First-principles data

Compound, Symmetry, Theory, Result, lab value
BaZnSnS₄, I-4, DFT-r2SCAN, electron effective mass in the lightest direction 0.50 m0; m*_e along the heaviest axis 0.60 m0; electron DOS mass 0.49 m0; splitting between the lowest and next conduction bands at the conduction band minimum 1.58 eV; minimum energy separation to the next conduction band for states near the CBM 1.43 eV; smallest principal effective mass of holes 1.57 m0, -
Sb₂Te₃, I-43d, r²SCAN+rVV10, volume 40.7 Å³/atom, "Sb2Te3 (R-3m): volume = 31.97 Å³/atom (302 K, diffraction)"